With GGA-PBE, we obtain for potassium azide (space group R-3m) an atomic volume of 21.4 Å³ per atom. As measured, KN3 (I4/mcm) has a volume of 16.62 Å³/atom (diffraction).

With r²SCAN, we obtain for K5La4Si4O16F (space group I-4) a heat of formation of -3.19 eV atom⁻¹.

Calculations on Sr₂PdH₆ (space group Fm-3m) with r²SCAN (remark: the magnetic order is undecided) yield a maximum local magnetic moment of 0.19 μ_B, a Js of 0.00 T, an absolute value of the spin polarization at EF of 0.0 % and a FM stabilisation energy against the most favourable competing order of -3.2 meV per magnetic atom.

Calculations on Ge3Si (space group P-4m2) with GGA-PBEsol yield a heat of formation of 0.01 eV atom⁻¹.

With r²SCAN, we obtain for NaPbBiF₆ (space group P3) an atomic volume of 14.1 Å³ per atom.

Calculations on AgAu₃S₂ (space group R-3m) with r²SCAN+rVV10 yield a net spin moment of 0.00 μB per atom.

Calculations on Cu₂TcI₆ (space group R-3) with r²SCAN+rVV10 yield a ρ_calc of 5.74 g cm⁻³, an energy relative to competing phases of 26 meV per atom and an E_coh of 2.81 eV atom⁻¹.

Calculations on Sr₂CeIrO₆ (space group P2₁/c) with GGA-PBE yield a maximum local magnetic moment of 0.46 μ_B, a Js of 0.08 T, an absolute value of the spin polarization at EF of 81 % and a FM stabilisation energy against the most favourable competing order of 5 meV per magnetic atom.

Calculations on Na₅Ir₃O₁₂ (space group P-6) with r²SCAN yield a ρ_calc of 5.52 g cm⁻³, an energy relative to competing phases of 28 meV per atom, an E_coh of 4.21 eV atom⁻¹ and a density of states at the Fermi level of 0.33 per eV per atom.

Calculations on Tb2CdTl3 (space group P3m1) with r²SCAN yield a heat of formation of -0.35 eV atom⁻¹.

With HSE, we obtain for ZnGaSbTe (space group Pmm2) a theoretical Eg (direct) of 1.31 eV.

Calculations on La₂Pt₃Ge₅ (space group Ibam) with r²SCAN yield a heat of formation of -0.93 eV atom⁻¹.

Calculations on COSCl₂ (space group P2₁/c) with r²SCAN+D4 yield a net spin moment of 0.00 μB per atom.

With r²SCAN+rVV10, we obtain for BaNi2GaGe (space group Pnma) a heat of formation of -0.45 eV atom⁻¹.

Calculations on ordered Hf₀.₆Ti₀.₄N (100) (space group C2/m) (4.5 Å thick) with PET-MAD-S 1.6 (machine-learned potential) yield a surface energy of 2.70 J m⁻².

With optB88-vdW, we obtain for NaPdSi₂ (space group Cmcm) an atomic volume of 18.6 Å³ per atom.

Calculations on lead metaantimonate (space group P-31m) (12 GPa) with GGA-PBEsol yield a lowest q = 0 optical phonon frequency ν_opt (minus sign if imaginary) of 81.23 1/cm.

Calculations on CaTiOF₄ (space group Pc) with HSE yield a theoretical Eg (direct) of 5.76 eV.

Calculations on plutonium(IV) chloride (space group I4₁/amd) with r²SCAN+rVV10 yield a ρ_calc of 5.02 g cm⁻³, an energy relative to competing phases of 36 meV per atom and an E_coh of 3.91 eV atom⁻¹.

Calculations on rock salt titanium(IV) carbide (space group Fm-3m) (uniaxial strain ε = -1% along [111]) with PW91 yield a density of states N(E) averaged over approximately EF ± 0.2 eV of 0.146 states/eV per atom.

Calculations on titanium nitride fluoride (space group Pmmn) with r²SCAN+rVV10 yield a ρ_calc of 3.94 g cm⁻³, an energy relative to competing phases of 58 meV per atom and an E_coh of 6.05 eV atom⁻¹.

With r²SCAN, we obtain for K3Nb3W2O15 (space group Cmm2) a heat of formation of -2.64 eV atom⁻¹.

Calculations on monochlorogermane (space group Cmc2₁) with BSE on r²SCAN yield a BSE core-exciton binding energy of the first Cl K-edge peak of 3.2 eV.

Calculations on ordered Ba₀.₅Sr₀.₅O (space group P6₃/mmc) with GGA-PBE yield a ρ_calc of 5.57 g cm⁻³, an energy relative to competing phases of 18 meV per atom and an E_coh of 5.04 eV atom⁻¹.

With HSE, we obtain for cerium(IV) germanate (space group I4₁/amd) a theoretical band-gap energy of 3.37 eV.

Calculations on AgTeS (space group Cc) with HSE yield a theoretical Eg (direct) of 1.79 eV.

Calculations on B1 zinc monoxide with GGA-PBEsol yield an atomic volume of 9.8 Å³ per atom. Experiment gives ZnO (P63mc) a volume of 11.90 Å³/atom (293 K, diffraction).

Calculations on EuCoGa₂ (space group Cmcm) with r²SCAN yield a heat of formation of -0.36 eV atom⁻¹.

Calculations on RuPtIn2Sn2 (space group R-3m) with PBEsol with the coupling to phonons yield an electronic heat capacity coefficient γel of 14.40 mJ/(mol K²).

With GGA-PBE, we obtain for CrSi₂B₂ (space group Pnnm) a bulk elastic modulus of 179 GPa.

Calculations on CaScAl4 (space group R-3m) with PBEsol with the coupling to phonons yield an electronic heat capacity coefficient γel of 11.29 mJ/(mol K²).

Calculations on Au2S (space group Pn-3m) with rSCAN yield a direction-averaged hole mass mh (harmonic mean) of 0.487 m0.